HSE06 hybrid DFT gives TaAs in P-62m an average volume per atom of 19.7 A^3/atom. r2SCAN meta-GGA predicts that Mg7Al13 in P-3m1 has an average volume per atom of 18.9 A^3/atom. Measurements on NbN (P-6m2) find a volume of 10.44 Å³/atom (diffraction). DFT (PBEsol) gives WC-type NbN in P-6m2 an average volume per atom of 10.7 A^3/atom. GAM predicts that HfSn3S8 in R-3m has an average volume per atom of 24.6 A^3/atom. In the lab, Ag2S (P21/c) shows a volume of 17.97 Å³/atom (diffraction). r2SCAN+rVV10 gives Ag2S in P4/nmm an average volume per atom of 21.5 A^3/atom. MS0 gives IrIn4 in Im-3m an average volume per atom of 23.9 A^3/atom. r2SCAN meta-GGA gives Ca6MgO7 in R-3m an average volume per atom of 13.1 A^3/atom. r2SCAN+rVV10 predicts that Rb2AgPuCl6 in I4/m has an average volume per atom of 29.6 A^3/atom. r2SCAN meta-GGA predicts that K4CuCl5 in P2_1/m has an average volume per atom of 29.6 A^3/atom. DFT (PBEsol) predicts that WMo2 in P-1 (ε_biax = -1.5% in the (010) plane) has an average volume per atom of 15.2 A^3/atom. MS1 predicts that Sc2ZrSe4 in Cmmm has an average volume per atom of 22.9 A^3/atom. r2SCAN meta-GGA gives ZrAsP in P4/nmm an average volume per atom of 17.9 A^3/atom. r2SCAN+rVV10 predicts that Sr2AgZrSe5 in Cmc2_1 has an average volume per atom of 25.6 A^3/atom. As measured, AgO (P21/c) has a volume of 13.33 Å³/atom (diffraction). r2SCAN meta-GGA predicts that AgO in P21/c has an average volume per atom of 13.5 A^3/atom. MACE-MPA-0 (machine-learned potential) predicts that Zr3SiSe in Cmcm (ε_biax = +2.4% in the (001) plane) has an average volume per atom of 21.0 A^3/atom. HSE06 hybrid DFT gives Mg2TeO5 in Cmcm an average volume per atom of 12.1 A^3/atom. DFT (PBEsol) predicts that Y2Ni3ZnGe4 in P-4m2 (under an applied pressure of 8 GPa) has an average volume per atom of 15.1 A^3/atom. DFT-LDA gives Cs2Na2OAt2 in I4/mmm an average volume per atom of 34.0 A^3/atom. r2SCAN meta-GGA predicts that Cr2O3F in Amm2 has an average volume per atom of 9.9 A^3/atom. HSE06 hybrid DFT predicts that Mg4ZnSTe3Se in P1 has an average volume per atom of 28.8 A^3/atom. r2SCAN+SOC gives ReRh2 in Immm an average volume per atom of 13.9 A^3/atom. DFT-LDA gives Ta2Nb2CN in P3m1 (ε_biax = +2% in the (0001) plane) an average volume per atom of 13.6 A^3/atom. r2SCAN meta-GGA gives BaRhIrSn2 in I-4m2 (ε_biax = +1.2% in the (100) plane) an average volume per atom of 24.6 A^3/atom. GFN1-xTB (tight binding) predicts that In7NP6 in I-4m2 has an average volume per atom of 25.2 A^3/atom. As measured, Y2Mn2O7 (Fd-3m) has a volume of 11.06 Å³/atom (298 K, diffraction). r2SCAN+U gives pyrochlore Y2Mn2O7 an average volume per atom of 11.1 A^3/atom. r2SCAN meta-GGA gives CaPdSe2O6 in C2/c an average volume per atom of 14.7 A^3/atom. PET-OMAD-S (machine-learned potential) predicts that La4AgAuGe4 in Cm has an average volume per atom of 24.3 A^3/atom. r2SCAN+rVV10 gives K2MgSnSe4 in I-42m an average volume per atom of 27.5 A^3/atom. r2SCAN meta-GGA gives NaKTl2Br4 in Cmmm an average volume per atom of 34.7 A^3/atom. r2SCAN meta-GGA gives Zr2Cu3 in P4/nmm an average volume per atom of 16.1 A^3/atom. r2SCAN+rVV10 predicts that MgHfSe3 in R-3 has an average volume per atom of 23.7 A^3/atom. Measurements on C4H15B11Br6Si (P-1) find a volume of 13.51 Å³/atom (150 K, diffraction). rVV10 predicts that C4H15B11Br6Si in P-1 has an average volume per atom of 13.0 A^3/atom.